With the Bethe-Salpeter equation (on r²SCAN's bands, from G0W0's gap), we obtain for CdB21N21 (space group P-6, no. 174) (gap: G0W0) a calculated excitation energy of the lowest bright exciton (using the G0W0 quasiparticle gap) of 4.91 eV.
With r2SCAN meta-GGA, we obtain for Sn3Ir4Zr4 (space group P-43m, no. 215) a formation energy per atom of -0.56 eV atom⁻¹.
Calculations on PbBr2 (space group Fm-3m) with DFT (PBEsol) yield a compression modulus of 37 GPa.
With HSE06 hybrid DFT, we obtain for Sr2NaSbS4 (space group Cm, no. 8) a calculated band gap of 1.98 eV.
Calculations on tetragonal KN3 (space group I4/mcm, no. 140) with r2SCAN meta-GGA yield a calculated density of 2.06 g/cc and a cohesive energy Ec of 4.00 eV atom⁻¹. When it is measured, the density is 2.038 g/cm³.
With WC, we obtain for CsCl-type WTa (1 + 1 superlattice) an electronic density of states near the Fermi level (within about 0.4 eV) of 0.662 states/eV per atom.
With DFT (PBEsol), we obtain for MoAs (space group I41md) an electronic density of states near the Fermi level (within about 0.2 eV) of 0.705 states/eV per atom, a Fermi velocity averaged over the Fermi surface of 3.414 10⁵ m/s, a polycrystalline shear modulus in the Voigt-Reuss-Hill approximation of 90.48 GPa, a Young's modulus (Voigt–Reuss–Hill average) of 236.6 GPa, an elastic stiffness constant C11 of 323.2 GPa and an elastic stiffness constant C12 of 172.9 GPa.
Calculations on rhombohedral Sb (space group R-3m, no. 166) with DFT (PBEsol) yield an atomic volume of 29.8 A^3/atom. In the lab, it shows a volume of 29.96 Å³/atom (4 K, diffraction).
With r2SCAN meta-GGA, we obtain for TiO (space group Pm-3m, no. 221) a formation energy per atom of -2.66 eV atom⁻¹. When TiO (phase not stated) is measured, the formation enthalpy is -518.7 kJ/mol (298 K).
With r2SCAN meta-GGA, we obtain for stillwellite-type CaBPO5 a calculated band gap of 6.22 eV.
With r²SCAN+rVV10, we obtain for Sn2TeSe3 (space group C2/m, no. 12) a net spin moment of 0.00 Bohr magnetons per atom.
Calculations on Li2ICl (space group Fd-3m, no. 227) with r²SCAN+rVV10 yield a net spin moment of 0.00 Bohr magnetons per atom.